| crystal | symmetry | system | theory | remark | result | expt. |
|---|---|---|---|---|---|---|
| Mg-doped Ga2O3 (10^15 cm⁻³) grown at 1000 °C with an anion share of 1 | - | - | r2SCAN | - | Fermi energy εF at a temperature of 300 K 0.382 eV; thermal ionisation energy of the acceptor 0.385 eV | - |
| MnTe2 | P-3m1 | - | DFT (r2SCAN) | - | density 6.29 g/cm3; cohesive energy Ec 2.99 eV/atom; N(EF) 0.41 per eV per atom | MnTe2 (Pa-3): density = 6.15 g/cm³ (from lattice constant) |
| NaAgGa2O4 | I-4 | - | hybrid DFT (HSE06) | - | calculated Eg^dir 2.90 eV | - |
| Li2OsIr3 | P63/mmc | - | DFT (r2SCAN) | - | magnetic moment 0.00 μB per atom | - |
| Li2PdSb | F-43m | - | DFT (r2SCAN) | - | logarithmic average phonon frequency ω_log in r2SCAN 12.4 meV; r2SCAN London penetration depth λL in the clean limit 39 nm; clean-limit coherence length (r2SCAN) 1940 nm; λ⟨ω²⟩ (r2SCAN) 164 meV² | - |
| ordered Sr0.5Ca0.5ZrO3 | Imm2 | at 5 GPa | DFT (LDA) | - | longest O bond length in the first coordination shell 2.294 Å; volume strain εV -2.708 % | - |
| Ba(OH)2·3H2O | Pm | - | DFT (r2SCAN) | - | E_form -1.35 eV/atom | Ba(OH)2(H2O)3 (Pnma): formation enthalpy = -442 kcal/mol (298 K) |
| CoPt | P63/mmc | spins alternating (0001) planes | WC | - | magnetic moment 0.00 μB per atom | CoPt (tetragonal, P4/mmm): saturation moment per atom = 1.18 μB |
| CoCr5S8 | I-4m2 | - | DFT (r2SCAN) | - | maximum atomic magnetic moment μ_max 3.17 μ_B; saturation magnetic polarisation Js 0.61 T; energy of the lowest non-ferromagnetic order relative to the ferromagnetic state -46.8 meV per magnetic atom | - |
| AcNi2As2 | I4/mmm | - | DFT (r2SCAN) | - | mean atomic volume 18.7 Å^3/atom | - |
| MnCrSe2Br | Pnma | - | r2SCAN+rVV10 | - | density 5.22 g/cm3; decomposition energy ΔEd (compound minus competing phases) 38 meV per atom; cohesive energy Ec 3.77 eV/atom | - |
| SrAg | Pm-3m | - | DFT (r2SCAN) | - | density 5.48 g/cm3; decomposition energy ΔEd (compound minus competing phases) 62 meV per atom; cohesive energy Ec 2.56 eV/atom; N(EF) 0.80 per eV per atom | SrAg (orthorhombic, Pnma): density = 5.13 g/cm³ (X-ray diffraction) |
| TlTbTe2 | R-3m | - | r2SCAN+rVV10 | - | density 7.48 g/cm3; decomposition energy ΔEd (compound minus competing phases) -54 meV per atom | density = 7.31 g/cm³ (α-NaFeO2 type, X-ray density) |
| YC4 | Cmcm | - | DFT (r2SCAN) | - | density 3.81 g/cm3; decomposition energy ΔEd (compound minus competing phases) 124 meV per atom; cohesive energy Ec 7.04 eV/atom; N(EF) 0.16 per eV per atom | - |
| PdTlPb | F-43m | wavelength: 633, thickness: 10 | PBEsol, from the optical spectrum | - | intraband plasma energy ħω_p 7.21 eV | - |
| MnO(OH)2 | P1 | - | r2SCANh | - | r2SCANh band gap 3.46 eV; difference between the direct and fundamental band gaps (r2SCANh) 0.09 eV | - |
| Cs2VO2(AsO4) | P21/m | - | DFT (r2SCAN) | - | E_form -2.11 eV/atom | - |
| KCoS2 | I-4m2 | - | r2SCAN+rVV10 | - | maximum atomic magnetic moment μ_max 2.20 μ_B; saturation magnetic polarisation Js 0.01 T; magnitude of the spin polarization at the Fermi level 0.0 % | - |
| FeNiGe2 | Pmn21 | - | PET-OMat-S (machine-learned potential) | - | Hill-averaged shear modulus GH 64.91 GPa; VRH Young's modulus 168.3 GPa; VRH Poisson's ratio 0.297; longitudinal sound velocity vl (polycrystalline) 5.287 km/s; transverse elastic wave velocity in the polycrystal 2.842 km/s; ΘD (elastic) 397.6 K | - |
| face-centered cubic Pt | - | -2.4% [110] uniaxial strain | DFT (LDA) | - | calculated energy gap 0.00 eV | unstrained Pt (Fm-3m): band gap = 0 eV (a metal, no gap) |
| Mn2Ni4AlSi | R-3m | - | DFT (r2SCAN) | - | E_form -0.47 eV/atom | - |
| K2Ac2Bi2O | I4/mmm | - | r2SCAN+rVV10 | - | mean atomic volume 36.2 Å^3/atom | - |
| BaAl2O(BO3)2 | R32 | - | DFT (r2SCAN) | - | density 3.02 g/cm3; decomposition energy ΔEd (compound minus competing phases) 16 meV per atom; cohesive energy Ec 6.52 eV/atom | - |
| ordered Sc0.25Ga0.5Al0.25N | P-42m | - | PET-OMat-S (machine-learned potential) | - | wavenumber of the lowest-lying optical phonon at the Brillouin zone centre (negative if imaginary) 180.0 cm⁻¹; directionally averaged lattice thermal conductivity κL at 300 K 54.80 W/m-K; in-plane (⊥ c) lattice thermal conductivity at 300 K 57.55 W/m-K; lattice thermal conductivity parallel to c (300 K) 49.30 W/m-K; direction-averaged lattice contribution to the thermal conductivity at 300 K with every element isotopically pure 56.68 W/m-K | - |
| Ba2InO3Cl | P4/nmm | - | r2SCAN with independent particles and G0W0's gap, at 285 nm | - | birefringence at 285 nm (if below the direct band gap) 0.013; refractive index at 285 nm (for photon energies below the direct gap) 2.11 | - |
| RaSrCrTaO6 | F-43m | - | DFT (r2SCAN) | - | mean atomic volume 13.0 Å^3/atom | - |
| WMoReC3 | R3 | - | DFT-PBE | - | density 13.48 g/cm3; decomposition energy ΔEd (compound minus competing phases) 26 meV per atom; cohesive energy Ec 7.76 eV/atom; N(EF) 0.24 per eV per atom | - |
| 2-MnP4 | P-1 | - | r2SCAN+rVV10 | - | mean atomic volume 14.4 Å^3/atom | volume = 14.61 Å³/atom (diffraction) |
| Ba(BF4)2 | C2/m | - | r2SCAN+rVV10 | - | bulk modulus K 47 GPa | - |
| wulfenite (PbMoO4) | I41/a | - | HSE06@PBE | - | calculated energy gap 3.82 eV | - |
| Ni3Ga2Se2 | R-3m | - | DFT (r2SCAN) | the magnetic order is undecided | maximum atomic magnetic moment μ_max 0.29 μ_B; saturation magnetic polarisation Js 0.00 T; magnitude of the spin polarization at the Fermi level 0.0 %; energy of the lowest non-ferromagnetic order relative to the ferromagnetic state -3 meV per magnetic atom | - |
| Ca2FeCoB2 | P-4m2 | - | r2SCAN+rVV10 | the magnetic order is undecided | maximum atomic magnetic moment μ_max 0.99 μ_B; saturation magnetic polarisation Js 0.00 T; magnitude of the spin polarization at the Fermi level 0.0 %; energy of the lowest non-ferromagnetic order relative to the ferromagnetic state -3 meV per magnetic atom | - |